| formula | space group | system | lab value | theory | remark | result |
|---|---|---|---|---|---|---|
| MgPt2Zn | P4/mmm, no. 123 | - | - | r2SCAN | - | mean Mg Bader volume 4.9 Å^3; mean Pt Bader volume 21.3 Å^3; mean Zn Bader volume 11.2 Å^3 |
| CaPt2SiGe | I4mm, no. 107 | - | - | SevenNet-l3i5 (machine-learned potential) | - | atomic volume 18.5 Å^3/atom |
| ThN (100) deposited on cubic ZnS (100), coincidence cell 2 | - | - | - | r²SCAN+rVV10 | this method failed a lab check: work of separation | work of separation W_sep 1.80 J/m² |
| SnGeBi4Se8 | Cm | sheet, 1 layer | - | PET-MAD-S 1.6+D3(BJ) (machine-learned potential) | - | energy of cleavage 0.36 J/m² |
| Ba2MoO5 | P1, no. 1 | - | - | r2SCAN | signs depend on the cell's orientation | Pockels coefficient r22 -0.06 pm/V; Pockels coefficient r51 -0.03 pm/V; Pockels coefficient r43 -0.03 pm/V; Pockels coefficient r31 -0.02 pm/V; Pockels coefficient r63 0.02 pm/V; Pockels coefficient r33 -0.02 pm/V |
| CaAl12O19 | P63mc, no. 186 | - | - | r2SCAN | - | computed energy band gap 5.42 eV |
| geikielite (MgTiO3) | - | - | highest zone-centre phonon 714 cm⁻¹ (powder, 293 K, Raman spectroscopy) | revPBE+D3 | without LO-TO splitting | top zone-centre optical mode 711 1/cm |
| Sc4SbGaN2 | P-6m2, no. 187 | - | - | LDA | - | mean density of states in a window of roughly ±0.2 eV centred on EF 0.454 states/eV per atom |
| Bi2Se3 | P31c, no. 159 | ε_biax = +2% in the (10-10) plane, all other strains zero | unstrained Bi2Se3 (trigonal layered, R-3m): band gap 0.2 eV (optical measurement) | r2SCAN | - | computed smallest direct gap 1.208 eV |
| Ba3ScRhO6 | R-3c, no. 167 | - | - | r²SCAN shifted to the HSE06 gap | - | n⊥c (λ = 589 nm) 2.12; real part of the refractive index for E ∥ c at 589 nm 2.27 |
| C6H10N8O8Zn3 | P21/c, no. 14 | - | - | r2SCAN | - | non-SOC r2SCAN band gap 4.70 eV |
| perovskite TmCrO3 | - | - | - | r²SCAN+U | - | vibrational free energy at 50 K 69 meV per atom; vibrational free energy at 100 K 67 meV per atom; vibrational free energy at 200 K 59 meV per atom; vibrational free energy at 298 K 44 meV per atom; vibrational free energy at 600 K -38 meV per atom; vibrational free energy at 1000 K -202 meV per atom |